Computed values

When SeTe₇Zn₈ (Pmm2, no. 25) ([100], [001] shear strain component = +3.6%) is calculated with GGA-PBEsol, the theoretical smallest direct gap is 0.925 eV.

When GaBr2 (C2/m) is calculated with HSE, the theoretical smallest direct gap is 3.486 eV, the reciprocal of the direction-averaged inverse hole effective mass is 0.961 m₀ and the median optical excitation energy is 7.844 eV.

When ClHOSr (P3m1, no. 156) is calculated with DD-r2SCANH, the theoretical smallest direct gap is 8.208 eV.

When Ba₂O₉SrTiZr₂ (P3̄m1, no. 164) (cell parameters taken from Ba₂SrZr₂PbO₉) is calculated with evGW@r2SCAN, the theoretical smallest direct gap is 5.031 eV.

When germanium diselenide (C222, no. 21) is calculated with HSE06+D3(BJ) (remark: doubtful), the theoretical smallest direct gap is 1.165 eV. Experiment gives GeSe2 (P21/c) a band gap of 2.5 eV (crystalline).

We ran M06-SX on zinc-blende GaSb (F-43m) (+2% biaxial strain in the (001) plane, other dimensions held) and found that its theoretical smallest direct gap is 0.621 eV, its strain energy per atom is 7.835 meV atom⁻¹ and its mean in-plane stress (negative in compression) is 2.351 GPa. In experiments on unstrained GaSb (ZnS type, F-43m), the band gap is 0.7 eV (298 K).

When TaRuAs (F-43m) is calculated with HSE03, the theoretical smallest direct gap is 1.549 eV.

When Rb2NaInF6 (I4/m) is calculated with HISS+SOC, the theoretical smallest direct gap is 8.902 eV.

When rhombohedral lanthanum aluminate (R3̄c, no. 167) ([11̄00] axis strained by +2.4%, remaining dimensions unchanged) is calculated with r2SCAN+SOC, the theoretical smallest direct gap is 4.233 eV. Experiment gives unstrained LaAlO3 (R-3c) a band gap of 5.6 eV (single crystal, optical measurement).

When a (110) slab of indium phosphide (about 10 Å thick, with antimony in place of the outermost phosphorus) is calculated with GW (G₀W₀@r2SCAN), the theoretical smallest direct gap is 1.445 eV.

We ran HSE on In2Al3As4Sb (R3m) (on the lattice of In2Al3P4Sb) and found that its theoretical smallest direct gap is 1.512 eV.

We ran r2SCAN50 on Cs2AgAuTe2 (P-6m2) (+0.5% uniaxial strain along [0001]) and found that its theoretical smallest direct gap is 2.650 eV, its strain energy per atom is 0.095 meV atom⁻¹ and its σ_uniaxial (tensile > 0) is 0.170 GPa.

We ran HSE on Pb4SSe2Te (P4/mmm) and found that its theoretical smallest direct gap is 0.507 eV.

When Ga2Al4PNAs4 (Cm) (+1.5% shear strain between [001] and [010]) is calculated with LDA, the theoretical smallest direct gap is 0.326 eV.

When yttrium sulfide (Fddd, no. 70) (+2% biaxial (001) strain at constant perpendicular cell length) is calculated with HSE, the theoretical smallest direct gap is 2.906 eV. Measurements on unstrained Y2S3 (monoclinic, P21/m) find a band gap of 2.58 eV.

We ran SCAN on monoclinic barium bismuthate (C2/m, no. 12) and found that its theoretical smallest direct gap is 1.167 eV.

We ran HSE on LiLuNiPb (F4̄3m, no. 216) (+1.5% biaxial (001) strain at constant perpendicular cell length) and found that its theoretical smallest direct gap is 0.942 eV, its reciprocal of the direction-averaged inverse hole effective mass is 0.173 m₀, its strain energy per atom is 4.498 meV atom⁻¹ and its mean in-plane stress (negative in compression) is 2.659 GPa.

When MgZn3O4 (P-43m) (-1.5% uniaxial strain along [001]) is calculated with HSE, the theoretical smallest direct gap is 3.014 eV. In experiments on Mg0.25Zn0.75O (alloy, wurtzite, P63mc), the band gap is 3.8 eV (film, 300 K, optical absorption).

When Rb3WO3F3 (R3) is calculated with HSE, the theoretical smallest direct gap is 6.164 eV.

When RbYLuF7 (Amm2) is calculated with HSE, the theoretical smallest direct gap is 8.756 eV.

We ran HSE on Al₃As₈In₅ (Cm, no. 8) and found that its theoretical smallest direct gap is 1.120 eV.

When F₄MgRbTl (I4mm, no. 107) (under biaxial strain of -1.2% in the (001) plane) is calculated with HSE, the theoretical smallest direct gap is 5.258 eV.

When Br₂Cl₂Cs₂Pt (Pmm2, no. 25) (under biaxial strain of -2% in the (001) plane) is calculated with HISS, the theoretical smallest direct gap is 4.105 eV, the strain energy per atom is 2.348 meV atom⁻¹ and the mean in-plane stress (negative in compression) is -0.485 GPa.

When LiBaYICl5 (P1) (on the lattice of LiBaBiICl5) is calculated with DD-r2SCANH, the theoretical smallest direct gap is 6.901 eV.

We ran HSE06+D3 on C₄H₈N₂O₂Se (P1̄, no. 2) (under biaxial strain of +1% in the (010) plane) and found that its theoretical smallest direct gap is 3.496 eV, its reciprocal of the direction-averaged inverse hole effective mass is 4.298 m₀ and its mean in-plane stress (negative in compression) is 0.243 GPa.

We ran HSE on Al₄As₄GaInP₂ (Cm, no. 8) (+3% biaxial (100) strain at constant perpendicular cell length) and found that its theoretical smallest direct gap is 1.905 eV.

When Hg₃Mg₂Te₇Zn₂ (R3m, no. 160) is calculated with HSE, the theoretical smallest direct gap is 0.926 eV.

When CsY2TlSe4 (P-6m2) is calculated with HSE, the theoretical smallest direct gap is 3.053 eV.

When MgO₂Zn (I4̄2d, no. 122) is calculated with GW (G₀W₀@PBE), the theoretical smallest direct gap is 3.808 eV. In experiments on MgO2Zn (alloy, P63mc), the band gap is 4.5 eV (film).

When CdCu₂Ga₂S₆Zn (P1, no. 1) is calculated with GW (G₀W₀@PBE), the theoretical smallest direct gap is 1.034 eV.

We ran GW (G₀W₀@r2SCAN) on LiS₂Y (I4̄2d, no. 122) and found that its theoretical smallest direct gap is 4.964 eV.

When As₇GaIn₆ (R3m, no. 160) is calculated with HSE, the theoretical smallest direct gap is 0.317 eV.